Calculations on Li$_2$O (lithium oxide) (No. 225) with PBE0 yield an elastic constant C33 of 220 GPa, an elastic constant C44 of 62.5 GPa and an elastic constant C66 of 62.5 GPa. When it is measured, the C44 is 59 GPa (300 K, inelastic neutron scattering).
Calculations on K2Na2HgP2 (R-3m) with r²SCAN+rVV10 shifted to the HSE06 gap yield a theoretical onset above band gap of 0.41 eV, an onset of direct absorption at 10 per μm of 2.64 eV, a direct absorption at 589 nm of 1.0 per μm and an efficiency of an ideal solar cell 0.5 μm thick by direct absorption of 18.9 %.
Calculations on KCoPO4·H2O (Pc) with r²SCAN+U yield a bulk over shear modulus of 2.03, a longitudinal sound speed of 5.26 km/s, a transverse sound speed of 2.87 km/s, a mean sound speed of 3.20 km/s, a Debye temperature of 428 K and a minimum lattice thermal conductivity of 1.2 W/(m K).
With HSE, we obtain for RhI$_2$Br (No. 12) a theoretical least direct gap of 2.13 eV, a theoretical band gap with spin-orbit coupling of 1.72 eV and a theoretical least direct gap with spin-orbit coupling of 2.02 eV.
Calculations on ZnC$_4$O$_4$·2H$_2$O (No. 15) with r²SCAN yield a bulk over shear modulus of 2.74, a longitudinal sound speed of 4.86 km/s, a transverse sound speed of 2.41 km/s, a mean sound speed of 2.70 km/s, a Debye temperature of 372 K and a minimum lattice thermal conductivity of 1.1 W/(m K).
Calculations on Pb$_3$Yb$_4$O$_{12}$ (No. 2) with r²SCAN yield an electrons per atom (filled shells, Yb 4f) of 13.1, a band centre from the valence band top (filled shells, Yb 4f) of -1.33 eV, an electrons per atom (filled shells, O 2p) of 4.9 and a band centre from the valence band top (filled shells, O 2p) of -2.37 eV.
Calculations on WNiRh$_2$ (No. 139) with r²SCAN yield an interband ε2 (3 eV) of 40 and an interband ε2 (5 eV) of 8.2.
Calculations on CaCe$_3$Se$_2$S$_2$ (No. 25) (2/2 SL) with PET-OMat-S (machine-learned potential) yield a bulk modulus of 59 GPa.
Calculations on Pb on Bi's site in Bi3Al5O12 (Ia-3d) with DD-RSH-CAM (remark: further charges may be stable) yield a transition level above valence band (+1/-1) of 1.62 eV and a transition level below conduction band (+1/-1) of 3.57 eV.
With r²SCAN, we obtain for La$_2$Mg$_4$FeRh (No. 38) a log moment slope with log volume of 0.85 and a hydrostatic bulk modulus of 49.1 GPa.
Calculations on Hf$_3$In$_2$ (No. 166) (2 GPa) with DFT-LDA yield a volume of 20.1 Å³ per atom.
Calculations on CdCl2-type cobalt chloride with PBE+U yield a lattice constant a of 3.611 Å and a lattice constant c of 20.130 Å. Experiment gives it a = 3.544 Å (CdCl2 type).
Calculations on Ge$_3$As$_2$Se$_6$ (No. 166) with optB86b-vdW yield an energy of formation of -0.19 eV per atom.
With r²SCAN, we obtain for Ca$_2$Pt$_3$Ga$_4$Si (No. 115) a plasma frequency of 5.06 eV, a rms Fermi velocity of 7.01 ×10⁵ m/s, a resistivity times mean free path of 13.8 ×10⁻¹⁶ Ω m², a lowest plasma frequency of 3.02 eV, a highest plasma frequency of 5.82 eV and a resistivity times mean free path along best axis of 10.4 ×10⁻¹⁶ Ω m².
Calculations on Hg vacancy in HgBeTe2 (I-42d) with r²SCAN+rVV10 with HSE06 band edges yield a transition level above valence band (0/-2) of 0.24 eV and a transition level below conduction band (0/-2) of 1.67 eV.
With r²SCAN+SOC, we obtain for SrAg$_2$Te$_2$ (No. 164) a undoped conductivity over relaxation time (600 K) of 1.7e-05 ×10¹⁸ per Ω m s and a undoped conductivity over relaxation time (900 K) of 0.0018 ×10¹⁸ per Ω m s.
With r²SCAN, we obtain for the (110) surface of AgBSe2 (I-42d) (ending in Se over AgB) a surface energy of 0.18 J/m².
Calculations on Mg on Tm's site in Tm4O4(BO3)Cl (P21/c) (site 4e at 0.32 0.61 0.78) with r²SCAN with HSE06 band edges (remark: further charges may be stable; 4f levels left out) yield a transition level above valence band (0/-1) of 1.51 eV and a transition level below conduction band (0/-1) of 5.02 eV.
Calculations on Ti$_8$C$_2$N$_5$ (001) (No. 71) with GGA-PBEsol yield a surface energy of 1.82 J/m².
Calculations on SmAuPb (No. 194) with r²SCAN (remark: 4f levels left out) yield a theoretical band gap of 0.00 eV.
With DD-r²SCANH with spin-orbit coupling, we obtain for Ag$_2$GeS$_3$ (No. 36) an excess of the least direct gap over the band gap by DD-r2SCANH of 0.16 eV.
Calculations on NbRu$_2$Zn (No. 123) with r²SCAN yield a unscreened plasma energy of free electrons of 4.87 eV, a least unscreened plasma energy over polarisations of 4.39 eV, a lowest plasmon of 16.90 eV, a sunlight absorbed by an opaque piece of 42 %, a daylight through a 10 nm film of 9 % and a width of hyperbolic range of 0.00 eV.
Calculations on a chlorine-on-oxygen substitution (ClO) in Dy(IO$_3$)$_3$ (dysprosium iodate) (No. 14) (4e site (0.37, 0.66, 0.05), in equilibrium with the decomposition products of the host) with r²SCAN with HSE06 band edges yield a formation energy with Fermi level at valence band top (charge +1) of 0.03 eV and a formation energy with Fermi level at valence band top (charge -1) of 5.17 eV.
With r²SCAN shifted to the HSE06 gap, we obtain for Ac$_3$ScRh$_2$O$_9$ (No. 164) an onset of direct absorption at 1 per μm of 3.35 eV, a theoretical onset above band gap of 0.38 eV, an onset of direct absorption at 10 per μm of 4.56 eV, a direct absorption at 589 nm of 0.00 per μm and an efficiency of an ideal solar cell 0.5 μm thick by direct absorption of 2.5 %.
Calculations on Sn$_2$MoO$_6$ (No. 150) with r²SCAN+U yield a nearest neighbours (Mo–O) of 2.02 Å and a nearest neighbours (Sn–O) of 2.04 Å.
Calculations on Mg$_2$Co$_{12}$P$_7$ (No. 174) with r²SCAN yield a log moment slope with log volume of 3.44 and a hydrostatic bulk modulus of 202 GPa.
Calculations on LaPdPb (No. 189) with r²SCAN yield a unscreened plasma energy of free electrons of 2.18 eV, a least unscreened plasma energy over polarisations of 1.81 eV, a lowest plasmon of 12.39 eV, a sunlight absorbed by an opaque piece of 45 %, a daylight through a 10 nm film of 24 % and a width of hyperbolic range of 0.00 eV.
Calculations on PrRh3C(111) surface (Pm-3m) (top layer C, then PrRh3) with r²SCAN yield a work function of 3.83 eV.
Calculations on CaPtO3 (P6322) with HSE yield a theoretical band gap of 3.78 eV.
With DFT-LDA, we obtain for Sc$_3$Ag$_3$MnSe$_8$ (No. 166) a net moment of 0.21 μB per atom.
Calculations on Ca2PdPt (Fm-3m) with GGA-PBEsol yield an electron-phonon coupling constant λ of 0.101 and an electrons' mean free path at 300 K of 30.18 nm.
With r²SCAN, we obtain for MnAl (manganese aluminum) (No. 221) a volume of 13.9 Å³ per atom.